Calculated properties

Crystal  Symmetry  System  Functional  Result  expt.
rhombohedral AsS2Tl  No. 148  -  r2SCAN+rVV10  ρ 5.29 g/cm^3; decomposition energy (negative if stable) 42 meV/atom; E_coh 3.18 eV atom⁻¹  AsS2Tl (phase not stated): density 5.53 g/cm³
B3 zinc oxide  -  +0.75% isotropic strain within the (001) plane  optB88-vdW  strain energy 0.278 meV/atom; average of the two in-plane principal stresses (tension taken as positive) 0.468 GPa  -
monoclinic Bi2Se2Te  No. 12  atomically thin sheet, number of layers: 1  PBE+D4  cleavage energy 0.42 J/m2  -
body-centered cubic barium  -  P = 1.5 GPa  revTPSS  DOS within ~0.2 eV of E_F 1.272 states/eV per atom; Fermi-surface average of v_F 3.873 10⁵ m/s  -
cubic Li3Sb (lithium antimonide)  No. 225  -  hybrid DFT (HSE06)  net magnetization 0.00 Bohr magnetons per atom  -
tetragonal Al2As2InSb  No. 119  -  PET-OMAD-S (machine-learned potential)  heat of formation -0.23 eV atom⁻¹  -
hexagonal Al3Pt2RhSc3  No. 189  -  DFT (r2SCAN)  ρ 7.55 g/cm^3; decomposition energy (negative if stable) 42 meV/atom; E_coh 5.52 eV atom⁻¹; total density of states (TDOS) at E_F 0.83 per eV per atom  -
rhombohedral AuSb6Sn3  No. 166  wavelength: 633, thickness: 10  PBEsol, from the optical spectrum  Drude plasma energy ħω_p 7.11 eV  -
rhombohedral Bi2NaSc3Te2  No. 166  -  r2SCAN+rVV10  theoretical band gap E_g 0.00 eV  -
tetragonal Ge3LaRh  No. 107  -  PBEsol, Reuss's bound at 300 K  bulk modulus in the Reuss approximation at 300 K calculated with the PBEsol functional 104.3 GPa  -
monoclinic AlP3O9 (aluminum metaphosphate)  No. 15  -  DD-r2SCANH  lowest direct band-to-band transition energy minus band gap in DD-r2SCANH 0.19 eV  -
tetragonal KLiTe  No. 129  -  r2SCAN, of the electrons alone, at long wavelengths  birefringence Δn 0.064; refractive index n 2.031  -
tetragonal Al2NiRh  No. 123  -  DFT (PBE)  DOS within ~0.2 eV of E_F 0.447 states/eV per atom; Fermi-surface average of v_F 4.406 10⁵ m/s  -
rock-salt ScBi  Fm-3m  -  r2SCAN+rVV10  B_0 66 GPa; modulus of rigidity (G) 38 GPa; tensile modulus 95 GPa  -
LaBi2O4Cl  P4/mmm  on the lattice of YBi2O4Cl  WC  theoretical direct gap E_g,dir 1.572 eV  unstrained LaBi2O4Cl (P21/c): band gap 2.79 eV (powder, optical absorption edge)
trigonal Br4Ni  No. 164  -  r2SCAN+rVV10  heat of formation -0.33 eV atom⁻¹  -
NaRaF3  P4/mbm  -  r2SCAN+rVV10  heat of formation -3.63 eV atom⁻¹  -
orthorhombic Ni2Pd3PtSi3  No. 38  (010)-oriented surface, d_slab = 15.8 Å  DFT-LDA  WF 4.81 eV  -
epsilon-Ti2N  P42/mnm  +3.6% biaxial strain in the (001) plane, other dimensions held  DFT (PBE)  DOS within ~0.2 eV of E_F 0.526 states/eV per atom; strain energy 43.66 meV/atom; average of the two in-plane principal stresses (tension taken as positive) 14.43 GPa  -
cubic AlCu2Ru  No. 216  at the lattice parameters of NiCu2Al  DFT-LDA  Fermi-surface average of v_F 5.618 10⁵ m/s  -
orthorhombic KSe6Th2  No. 71  -  hybrid DFT (HSE06)  ρ 6.23 g/cm^3; decomposition energy (negative if stable) -1 meV/atom  -
tetragonal In2Ni  No. 140  -  DFT (r2SCAN)  heat of formation -0.14 eV atom⁻¹  -
rorisite (CaClF)  No. 129  +3% isotropic strain within the (001) plane  DFT (PBEsol)  strain energy 6.635 meV/atom; average of the two in-plane principal stresses (tension taken as positive) 2.200 GPa  -
orthorhombic AlBa3Sb3  No. 64  -  DFT (r2SCAN)  heat of formation -1.14 eV atom⁻¹  -